DFT results

Ta3Sn2PbSe6 in P-62m
functional: MS-PBEl
formation energy: -0.57 eV atom⁻¹

Cr3Si-type AlNb<sub>3</sub>
functional: DFT (PBE)
formation energy: -0.18 eV atom⁻¹
observed: formation enthalpy -77 kJ/mol (powder, 298 K, Knudsen effusion vapour pressure)

P-phase NbNaO<sub>3</sub> in Pbcm, #57
functional: vdW-DF2
formation energy: -2.85 eV atom⁻¹
observed: formation enthalpy -1299 kJ/mol (orthorhombic perovskite, powder, 298 K, oxide melt solution calorimetry with thermochemical cycle)

ordered V<sub>2</sub>Ga<sub>0.5</sub>Al<sub>0.5</sub>N in P-6m2, #187
functional: PET-MAD-S 1.6 (machine-learned potential)
formation energy: -0.89 eV atom⁻¹

Pd4CuAu in P4/mmm
functional: r2SCAN meta-GGA
formation energy: -0.07 eV atom⁻¹

NiLaN in P4<sub>2</sub>/mmc, #131
functional: r2SCAN meta-GGA
formation energy: -0.95 eV atom⁻¹

Cd<sub>2</sub>Tb in P6/mmm, #191
functional: r2SCAN meta-GGA
formation energy: -0.39 eV atom⁻¹

Fe<sub>3</sub>CrSb<sub>2</sub>P<sub>6</sub>O<sub>24</sub> in R3, #146
functional: r2SCAN+U
formation energy: -2.18 eV atom⁻¹

Ga<sub>3</sub>Ir<sub>4</sub>MnCa<sub>2</sub> in P-4m2, #115
functional: r2SCAN meta-GGA
formation energy: -0.60 eV atom⁻¹

CeGeO<sub>4</sub> in I4<sub>1</sub>/a, #88
functional: r2SCAN meta-GGA
formation energy: -2.74 eV atom⁻¹

Ta3HfV2C6 in P4mm
functional: DFT (PBEsol)
formation energy: -0.62 eV atom⁻¹

GaZn<sub>4</sub>Cu<sub>3</sub> in P-6m2, #187
functional: r2SCAN meta-GGA
formation energy: -0.07 eV atom⁻¹

ordered Au<sub>3</sub>Ga<sub>0.5</sub>Al<sub>1.5</sub> in P2<sub>1</sub>/m, #11
functional: r2SCAN meta-GGA
formation energy: -0.28 eV atom⁻¹

RbNaInBr3 in P21/m
functional: r2SCAN+rVV10
formation energy: -1.43 eV atom⁻¹

Ga3AlO6 in R-3
functional: DFT-LDA
remark: doubtful: it includes the strain energy of another functional's geometry
formation energy: -2.41 eV atom⁻¹

AgGa2 in P-3m1
functional: r2SCAN meta-GGA
formation energy: 0.05 eV atom⁻¹

AgK<sub>2</sub>F<sub>3</sub> in Immm, #71
functional: r2SCAN+SOC
formation energy: -2.32 eV atom⁻¹

Ge<sub>3</sub>Sn<sub>3</sub>S<sub>4</sub>Se<sub>2</sub> in C2/m, #12
functional: DFT (PBEsol)
formation energy: -0.34 eV atom⁻¹

IrZnSn in P4/nmm
functional: r2SCAN meta-GGA
formation energy: -0.23 eV atom⁻¹

InRh<sub>5</sub>Mg<sub>2</sub>Si<sub>2</sub> in P4/mbm, #127
functional: r2SCAN meta-GGA
formation energy: -0.74 eV atom⁻¹

RbCsGeBrCl<sub>3</sub> in Imm2, #44
functional: HSE06 hybrid DFT
formation energy: -1.52 eV atom⁻¹

KFe2I8 in C2/m
functional: r2SCAN+U+rVV10
formation energy: -0.41 eV atom⁻¹

Li3Ba2MgSb4 in P-4m2
functional: r2SCAN meta-GGA
formation energy: -0.98 eV atom⁻¹

TiCuGd<sub>2</sub>O<sub>6</sub> in P2<sub>1</sub>/c, #14
functional: r2SCAN+U
formation energy: -3.10 eV atom⁻¹

Zr3Mn2Ga6 in Pmmn
functional: r2SCAN meta-GGA
formation energy: -0.55 eV atom⁻¹

SnHfSe<sub>4</sub> in P2/m, #10
functional: HSE06+D3
formation energy: -0.93 eV atom⁻¹

HfZr5Co6 in Immm
functional: r2SCAN meta-GGA
formation energy: -0.33 eV atom⁻¹

La2PdAu3 in Pmm2
functional: r2SCAN meta-GGA
formation energy: -0.87 eV atom⁻¹

GaCu<sub>4</sub>La<sub>2</sub>Ge<sub>3</sub> in P-4m2, #115
functional: r2SCAN meta-GGA
formation energy: -0.57 eV atom⁻¹

AlV<sub>7</sub> in Cmmm, #65
functional: PET-OMat-S (machine-learned potential)
formation energy: -0.08 eV atom⁻¹

TaMnBa<sub>2</sub>O<sub>6</sub> in C2/c, #15
functional: r2SCAN+U
formation energy: -3.07 eV atom⁻¹

La2Pt4Sb3As in P-4m2
functional: r2SCAN meta-GGA
formation energy: -0.99 eV atom⁻¹